Reported measurements

Experiment gives MnCr2S4 (spinel, Fd-3m, 56 atoms per cell) a unit cell volume of 1033 Å³.

Experiment gives CaCdSn (P-62m, 9 atoms per cell, single crystal, powder XRD) a unit cell volume of 236.8 Å³.

Experiments find that TiSe (P63/mmc, Z = 2, diffraction) has a unit cell volume of 68.23 Å³.

Experiments find that K2PtN4Cl2O8 (P21/c, 34 atoms per cell, diffraction) has a unit cell volume of 579.1 Å³.

Experiment gives SnAs (rock salt, Fm-3m, Z = 4) a unit cell volume of 185.2 Å³.

Experiments find that PrAl7Au3 (R-3c, hexagonal axes, Z = 6, diffraction) has a unit cell volume of 1195 Å³.

Experiment gives Y3Al5O12 (Ia-3d, Z = 8, single crystal, undoped, X-ray diffraction) a unit cell volume of 1730 Å³.

Experiment gives Sm4Bi3 (I-43d, Z = 4) a unit cell volume of 945.5 Å³.

Experiment gives PtTe2 (CdI2 type, P-3m1, Z = 1) a unit cell volume of 73.06 Å³.

Experiments find that ZrCr2 (P63/mmc, Z = 4, powder XRD) has a unit cell volume of 187.7 Å³.

Experiments find that H11C4SNO2 (Pmn21, 38 atoms per cell, 100 K, diffraction) has a unit cell volume of 337.7 Å³.

Experiment gives UNi5 (PdBe5 type, F-43m, Z = 4) a unit cell volume of 312.1 Å³.

Experiments find that C14H12CuN6O2S2 (P-1, 37 atoms per cell, 296 K, diffraction) has a unit cell volume of 435.1 Å³.

Experiments find that CaAg2Ge2 (ThCr2Si2 type, I4/mmm, 10 atoms per cell) has a unit cell volume of 204.9 Å³.

Experiments find that Ce2Pt2Cd (P4/mbm, Z = 2, X-ray diffraction) has a unit cell volume of 237.2 Å³.

Experiments find that BaMg2V2O8 (I41/acd, Z = 8) has a unit cell volume of 1306 Å³.

Experiment gives Sr (β, bcc, Im-3m, 2 atoms per cell, above 547 C) a unit cell volume of 115.5 Å³.

Experiment gives Yb4Rh7Sb6 (Im-3m, Z = 2, single crystal, single-crystal X-ray diffraction) a unit cell volume of 649.2 Å³.

Experiments find that AgI (wurtzite, P63mc, Z = 2, 298 K) has a unit cell volume of 136.1 Å³.

Experiment gives LiCa4(BN2)3 (cubic, Im-3m, 28 atoms per cell) a unit cell volume of 358.7 Å³.

Experiment gives EuBa2NbO6 (Fm-3m, Z = 4) a unit cell volume of 605.5 Å³.

Experiments find that MnPSe3 (R-3, hexagonal axes, Z = 6, 100 K) has a unit cell volume of 708.8 Å³.

Experiment gives Hg3OCl4 (cubic, P213, 32 atoms per cell, 300 K, powder XRD) a unit cell volume of 787.4 Å³.

Experiment gives C4H6DyFO6 (C2/m, 72 atoms per cell, 293 K, diffraction) a unit cell volume of 718.5 Å³.